r²SCAN run on intermetallic ZrCu4In (F-43m) finished: heat of formation = -0.16 eV atom⁻¹
GFN1-xTB (tight binding) run on NbWSSe3 (P3m1) finished: lowest ω_opt(Γ) (< 0 if imaginary) = 13.75 cm⁻¹
r²SCAN run on rock-salt PbSe (Fm-3m), +3.6% uniaxial strain along [001] finished: m_h* (harmonic average over directions) = 0.140 m_e, E(ε) − E(0) = 12.70 meV atom⁻¹, uniaxial normal stress (compression negative) = 3.590 GPa [lab value: unstrained PbSe (Fm-3m): hole mass 0.34 m_e (300 K)]
r²SCAN+rVV10 run on O3-TiNaS2 (remark: the magnetic order is undecided) finished: largest site-resolved magnetic moment = 0.76 μB, J_s = 0.00 T, magnitude of the spin polarisation P at the Fermi energy = 0.0 %, energetic preference for ferromagnetism over the lowest-lying alternative ordering = -2 meV per magnetic atom
PET-OMAD-S (machine-learned potential) run on alpha-quartz SiO2 finished: G_Hill = 39.98 GPa, isotropic Young's modulus in the Voigt–Reuss–Hill (VRH) scheme = 85.75 GPa, elastic stiffness coefficient c11 = 78.71 GPa, elastic stiffness coefficient c12 = 6.66 GPa, elastic stiffness coefficient c13 = 10.10 GPa, elastic stiffness coefficient c33 = 90.84 GPa [lab value: shear modulus 44.1 GPa (single crystal, Hill average of measured single-crystal constants), Young's modulus 76 GPa (quartz, single crystal, whisker, tensile along whisker axis), C11 86.05 GPa (α-quartz, single crystal, 298 K), C12 6.7 GPa (α (trigonal), single crystal, 298 K), C13 11.93 GPa (α-quartz), C33 105.3 GPa (α-quartz, single crystal)]
r²SCAN+rVV10 run on chromium molybdenum chloride CrMoCl6 (R3) finished: crystallographic density D_x = 3.23 g/cm³, energy above the convex hull of competing phases = 8 meV atom⁻¹, E_coh per atom = 3.62 eV atom⁻¹
r²SCAN, under hydrostatic pressure run on TlLuF6 (P-6) finished: B (hydrostatic compression) = 79 GPa
GGA-PBEsol run on indium gallium aluminum antimonide In3GaAlSb5 (R3m) finished: cell length a = 4.504 Å, c = 55.16 Å
r²SCAN run on potassium iron sulfide KFe2S3 (Cmcm) finished: magnetization M = 1.50 μB/atom
PBE+D3(BJ) run on monoclinic InSe, freestanding sheet, 1L finished: energy of cleavage = 0.47 J/m²
r²SCAN+rVV10 run on cesium lithium aluminum antimonide Cs2LiAlSb2 (Ibam) finished: mean atomic volume = 34.1 Å3/atom
HSE03 run on Ge2STe(0 1 0) surface (Cm), 4.0 Å thick layer finished: theoretical direct band gap = 1.704 eV
r²SCAN run on intermetallic TcMnSn4 (I422) finished: largest site-resolved magnetic moment = 3.53 μB, J_s = 0.33 T, magnitude of the spin polarisation P at the Fermi energy = 8 %, energetic preference for ferromagnetism over the lowest-lying alternative ordering = 6.7 meV per magnetic atom
GGA-PBEsol run on CuPt-ordered InAlP2 (R3m) finished: elastic stiffness coefficient c33 = 144.7 GPa, elastic stiffness coefficient c44 = 33.36 GPa, VRH Poisson's ratio = 0.285, estimated Vickers hardness (empirical correlation) = 5.740 GPa, v_L (polycrystal) = 5.837 km/s, isotropic aggregate V_S = 3.199 km/s
r²SCAN run on titanium tantalum nitride Ti2TaN3 (P-3m1) finished: magnetization M = 0.00 μB/atom
r²SCAN+D4 run on LiAu(OH)2 (Pccm) finished: mean atomic volume = 10.8 Å3/atom
r²SCAN run on D024 Pt3Ti (P63/mmc) finished: heat of formation = -0.92 eV atom⁻¹
r²SCAN fit to orders run on Mn3Se2S (Cmcm), transition: Néel finished: Weiss constant from a fit to ordered spin states = -1010 K, magnon bandwidth from energy mapping = 83 meV, magnon speed from a fit to the energies of magnetic configurations = 38.4 km/s
LDA run on Al4SbAs3 (P-43m) (remark: doubtful) finished: ε_∞ (isotropic average) = 10.56, directionally averaged long-wavelength refractive index = 3.250
r²SCAN+rVV10 run on cesium silver indium arsenide Cs2AgInAs2 (Pmma) finished: mean atomic volume = 33.9 Å3/atom
r²SCAN run on MoSc2C2N (P-3m1) finished: mean atomic volume = 11.2 Å3/atom
rev-vdW-DF2 run on rucklidgeite (Bi2PbTe4) finished: theoretical band-gap energy = 0.40 eV [lab value: band gap 0.23 eV (an indirect gap, at 17 K, by angle-resolved photoemission, on a single crystal)]
GGA-PBEsol run on GaCaSiH (P3m1), -3% (0001) biaxial strain finished: elastic stiffness coefficient c33 = 78.79 GPa, elastic stiffness coefficient c44 = 44.49 GPa, E(ε) − E(0) = 19.84 meV atom⁻¹, VRH Poisson's ratio = 0.223, v_L (polycrystal) = 6.132 km/s, isotropic aggregate V_S = 3.662 km/s
r²SCAN, harmonic run on lithium nickel hydride LiNiH3 (Pm-3m) finished: upper-to-lower edge frequency ratio of the lowest phonon band gap (r2SCAN, 1 if no gap) = 2.07, maximum phonon wavenumber at the r2SCAN level = 1824 cm⁻¹, lowest zone-center optical phonon frequency from r2SCAN (imaginary modes shown as negative) = 222 cm⁻¹, average H-projected phonon frequency (r2SCAN) = 1007 cm⁻¹
r²SCAN run on lutetium scandium cobalt boride LuScCo6B4 (P6/mmm) finished: magnetization M = 0.04 μB/atom
r²SCAN+rVV10 run on BiCu3O8Se2Cl francisite finished: heat of formation = -0.97 eV atom⁻¹
GGA-PBE run on B2 MoTa finished: elastic stiffness coefficient c44 = 62.19 GPa, VRH Poisson's ratio = 0.346, v_L (polycrystal) = 4.947 km/s, isotropic aggregate V_S = 2.400 km/s, Θ_D (elastic) = 313.7 K
GGA-PBE run on BeB5P3 (P-43m) finished: crystallographic density D_x = 2.86 g/cm³, energy above the convex hull of competing phases = 359 meV atom⁻¹, E_coh per atom = 5.03 eV atom⁻¹
r²SCAN run on calcium ruthenium oxide Ca2RuO4 (Pbca) finished: crystallographic density D_x = 4.56 g/cm³, energy above the convex hull of competing phases = 21 meV atom⁻¹, E_coh per atom = 5.50 eV atom⁻¹
GGA-PBE run on BaHg (Pm-3m) finished: density of states within about 0.4 eV of the Fermi energy = 0.797 states/eV per atom
GGA-PBEsol run on titanium iridium silicide TiIrSi2 (Pmc21), (0 1 0) facet, 4.6 Å thick layer finished: γ_surf = 1.71 J/m²
HSE run on tantalum iridium germanide TaIrGe (F-43m) finished: theoretical smallest direct band-gap energy E_g,dir = 2.47 eV